DFT results

K2Mn3(SO4)3(OH)2·2H2O in Cmc21 by r²SCAN+U (remark: has imaginary modes; without LO-TO splitting) => highest zone-center phonon frequency 3761 cm⁻¹
D022 TiAl3 by DFT-r2SCAN (remark: without LO-TO splitting) => highest zone-center phonon frequency 361 cm⁻¹
Ba4Mn3O10 in Cmce by r²SCAN+U (remark: without LO-TO splitting) => highest zone-center phonon frequency 744 cm⁻¹
PdNi2B in Cmcm by MACE-MPA-0 (machine-learned potential) (remark: without LO-TO splitting) => highest zone-center phonon frequency 516 cm⁻¹
AgInS2 in R-3m by DFT-r2SCAN (remark: without LO-TO splitting) => highest zone-center phonon frequency 279 cm⁻¹
ordered Mg0.5Zn0.5PbAs2 in I-4, +2.4% uniaxial strain along [100] by DFT-r2SCAN (remark: without LO-TO splitting) => highest zone-center phonon frequency 296 cm⁻¹
MgIn2HfO6 in R3, -4.5% uniaxial strain along [11-20], other dimensions held by DFT-r2SCAN (remark: without LO-TO splitting) => highest zone-center phonon frequency 711 cm⁻¹
BaMg2Au in Cmcm by MACE-MPA-0 (machine-learned potential) (remark: without LO-TO splitting) => highest zone-center phonon frequency 226 cm⁻¹
ordered Mo0.5W0.5V2 in F-43m by MACE-MPA-0 (machine-learned potential) (remark: without LO-TO splitting) => highest zone-center phonon frequency 228 cm⁻¹
Zr4CdGa in I422, +2% uniaxial strain along [110], other dimensions held by MACE-MPA-0 (machine-learned potential) (remark: without LO-TO splitting) => highest zone-center phonon frequency 165 cm⁻¹
LaPt5As in P4/mmm by DFT-PBEsol (remark: without LO-TO splitting) => highest zone-center phonon frequency 229 cm⁻¹
BaAl2P2 in P21/c by DFT-r2SCAN (remark: without LO-TO splitting) => highest zone-center phonon frequency 414 cm⁻¹
SbInO3 in R3c by DFT-PBEsol (remark: without LO-TO splitting) => highest zone-center phonon frequency 654 cm⁻¹
Bi2Se3 in C2/m by r²SCAN+rVV10 (remark: without LO-TO splitting) => highest zone-center phonon frequency 191 cm⁻¹ [experimental value: Bi2Se3 (R-3m): highest zone-centre phonon 174.5 cm⁻¹ (single crystal, Raman scattering)]
Te2As2S in R-3m by rev-vdW-DF2 (remark: without LO-TO splitting) => highest zone-center phonon frequency 223 cm⁻¹
Zr3GeO8 in I-42m by DFT-r2SCAN (remark: without LO-TO splitting) => highest zone-center phonon frequency 763 cm⁻¹
Sn7Ge7Si2 in P3m1 by SevenNet-l3i5 (machine-learned potential) (remark: without LO-TO splitting) => highest zone-center phonon frequency 317 cm⁻¹
Ba2SrO3 in Immm, -3% uniaxial strain along [010] by DFT-PBEsol (remark: without LO-TO splitting) => highest zone-center phonon frequency 306 cm⁻¹
Pb4Cd2S3Se3 in C2/m by DFT-r2SCAN (remark: without LO-TO splitting) => highest zone-center phonon frequency 213 cm⁻¹
CuAl5Se8 in C2 by DFT-r2SCAN (remark: without LO-TO splitting) => highest zone-center phonon frequency 405 cm⁻¹
Ta4Nb2C3 in P3m1 by DFT-PBEsol (remark: without LO-TO splitting) => highest zone-center phonon frequency 661 cm⁻¹
PtPdSe4 in P21/c, +3% biaxial strain in the (001) plane by rVV10 (remark: without LO-TO splitting) => highest zone-center phonon frequency 220 cm⁻¹
CaMg2AsBi in P3m1 by DFT-PBEsol (remark: without LO-TO splitting) => highest zone-center phonon frequency 259 cm⁻¹